DFT results

Task: estimate the PET-OMat-S (machine-learned potential) result for HfZrN₂ (#160).
Answer: elastic tensor component C44 66.21 GPa, VRH Poisson's ratio 0.318, polycrystalline longitudinal sound velocity 5.827 km s⁻¹, polycrystalline shear wave velocity 3.009 km s⁻¹ and Debye temperature derived from elastic moduli 406.0 K

Task: estimate the DFT-PBEsol result for Mg₃Bi₂ (#164) (keeping the Mg₃Sb₂ lattice).
Answer: elastic tensor component C44 21.19 GPa, VRH Poisson's ratio 0.328, polycrystalline longitudinal sound velocity 3.558 km s⁻¹, polycrystalline shear wave velocity 1.801 km s⁻¹ and Debye temperature derived from elastic moduli 203.4 K
In the lab, unstrained Mg3Bi2 (P-3m1) shows a longitudinal speed of sound of 3.12 km/s (polycrystal, resonant ultrasound spectroscopy), a transverse speed of sound of 1.52 km/s and a Debye temperature of 175 K (single crystal, calorimetric, T^3 term of low-temperature heat capacity).

Q: What does DFT-PBEsol give for CsCl-type CsBr (at a pressure of 4 GPa)?
A: The elastic tensor component C44 is 22.15 GPa, the VRH Poisson's ratio is 0.284, the polycrystalline longitudinal sound velocity is 3.280 km s⁻¹, the polycrystalline shear wave velocity is 1.801 km s⁻¹ and the Debye temperature derived from elastic moduli is 187.3 K.
Experiment gives CsBr (CsCl type, Pm-3m) at ambient pressure a longitudinal speed of sound of 2.491 km/s (single crystal, 286 K, Hill average of single-crystal constants, ultrasonic pulse) and a transverse speed of sound of 1.413 km/s (single crystal, 286 K, Hill average of single-crystal constants, ultrasonic pulse). Experiment gives CsBr (Pm-3m) at ambient pressure a C44 of 7.6 GPa (single crystal, 298 K, adiabatic) and a Debye temperature of 136 K (from elastic constants). Experiment gives CsBr (cubic, Pm-3m) at ambient pressure a Poisson's ratio of 0.26 (293 K, polycrystalline average calculated from single-crystal elastic data).

Task: estimate the MACE-MPA-0 (machine-learned potential) result for IrRhCu₆ (#187).
Answer: elastic tensor component C44 42.17 GPa, VRH Poisson's ratio 0.359, polycrystalline longitudinal sound velocity 4.478 km s⁻¹, polycrystalline shear wave velocity 2.097 km s⁻¹ and Debye temperature derived from elastic moduli 301.7 K

Task: estimate the PET-OMAD-S (machine-learned potential) result for HfV₂NbN₄ (#187).
Answer: elastic tensor component C44 134.4 GPa, VRH Poisson's ratio 0.274, polycrystalline longitudinal sound velocity 7.346 km s⁻¹, polycrystalline shear wave velocity 4.099 km s⁻¹ and Debye temperature derived from elastic moduli 638.8 K

Q: What does PET-MAD-S 1.6 (machine-learned potential) give for MoSiC₂ (#160)?
A: The elastic tensor component C44 is 81.96 GPa, the VRH Poisson's ratio is 0.283, the polycrystalline longitudinal sound velocity is 8.189 km s⁻¹, the polycrystalline shear wave velocity is 4.505 km s⁻¹ and the Debye temperature derived from elastic moduli is 662.2 K.

Q: What does DFT-PBE give for fluorite-type CoSi₂?
A: The elastic tensor component C44 is 86.42 GPa.
In experiments on it, the C44 is 84 GPa (single crystal, 298 K, ultrasonic).

Q: What does MACE-MPA-0 (machine-learned potential) give for Y2PBr3 (P4/mmm)?
A: The elastic tensor component C44 is 10.86 GPa and the frequency of the highest optical mode at Γ in the computed cell is 205.0 cm-1.

Q: What does DFT-PBE give for Tc (#225)?
A: The elastic tensor component C44 is 167.4 GPa, the direction-averaged ωp is 10.41 eV, the ρ × λ (directional average) is 3.487 10⁻¹⁶ Ω m², the VRH Poisson's ratio is 0.305, the polycrystalline longitudinal sound velocity is 6.536 km s⁻¹ and the polycrystalline shear wave velocity is 3.460 km s⁻¹.
In experiments on Tc (hcp, P63/mmc), the Poisson's ratio is 0.309 (polycrystal, 298 K), the longitudinal speed of sound is 6220 m/s (polycrystal, 298 K) and the transverse speed of sound is 3270 m/s, or 3.27 km/s (polycrystal, 298 K).

Task: estimate the GFN1-xTB (tight binding) result for In₂PAs (#122).
Answer: elastic tensor component C44 25.36 GPa, VRH Poisson's ratio 0.356, Vickers hardness (empirical model) 2.867 GPa, polycrystalline longitudinal sound velocity 4.075 km s⁻¹, polycrystalline shear wave velocity 1.927 km s⁻¹ and Debye temperature derived from elastic moduli 214.5 K

Task: estimate the DFT-PBEsol result for bcc Nb.
Answer: elastic tensor component C44 17.77 GPa, VRH Poisson's ratio 0.423, polycrystalline longitudinal sound velocity 5.028 km s⁻¹, polycrystalline shear wave velocity 1.839 km s⁻¹ and Debye temperature derived from elastic moduli 239.6 K
When Nb (Im-3m) is measured, the C44 is 28.4 GPa (bcc), the Poisson's ratio is 0.39 (298 K), the longitudinal speed of sound is 4.92 km/s (polycrystal, 293 K), the transverse speed of sound is 2.1 km/s (polycrystal, 293 K) and the Debye temperature is 275 K (bcc, 298 K).

Task: estimate the DFT-r2SCAN result for fcc Zr.
Answer: elastic tensor component C44 50.79 GPa, direction-averaged ωp 6.525 eV, ρ × λ (directional average) 6.186 10⁻¹⁶ Ω m², VRH Poisson's ratio 0.331, polycrystalline longitudinal sound velocity 4.551 km s⁻¹ and polycrystalline shear wave velocity 2.288 km s⁻¹
Measurements on Zr (P63/mmc) find a Poisson's ratio of 0.34 (polycrystal, crystal bar) and a transverse speed of sound of 2.3 km/s. Measurements on Zr (hexagonal, P63/mmc) find a longitudinal speed of sound of 4650 m/s (298 K).